First-principles data

formula & space group & theory & result & measured \\
\hline
TiPt7 intermetallic & P-6m2 & r2SCAN meta-GGA & elastic modulus C33 375.6 GPa; elastic modulus C44 40.65 GPa; Poisson's ratio (Hill) 0.384; polycrystalline longitudinal sound velocity 4.257 km s⁻¹; transverse acoustic velocity vT in polycrystalline form 1.849 km s⁻¹; Debye temperature from elastic constants 250.7 K & - \\
As1 Se3 Tl3 & R3m & PBE+D3 & elastic modulus C33 32.8 GPa; elastic modulus C44 7.8 GPa; elastic modulus C66 8.0 GPa & C33 = 37.2 GPa (acoustic velocity), C44 = 8.15 GPa (acoustic velocity) \\
MgPd5Cu2 intermetallic & I4/mmm & r2SCAN meta-GGA & elastic modulus C33 178.8 GPa; elastic modulus C44 82.04 GPa; Poisson's ratio (Hill) 0.363; polycrystalline longitudinal sound velocity 4.686 km s⁻¹; transverse acoustic velocity vT in polycrystalline form 2.172 km s⁻¹; Debye temperature from elastic constants 300.6 K & - \\
C3 N1 V1 Zr3 & R3m & DFT (PBEsol) & elastic modulus C33 476.1 GPa; elastic modulus C44 199.5 GPa; Poisson's ratio (Hill) 0.214; polycrystalline longitudinal sound velocity 8.605 km s⁻¹; transverse acoustic velocity vT in polycrystalline form 5.193 km s⁻¹; Debye temperature from elastic constants 757.7 K & - \\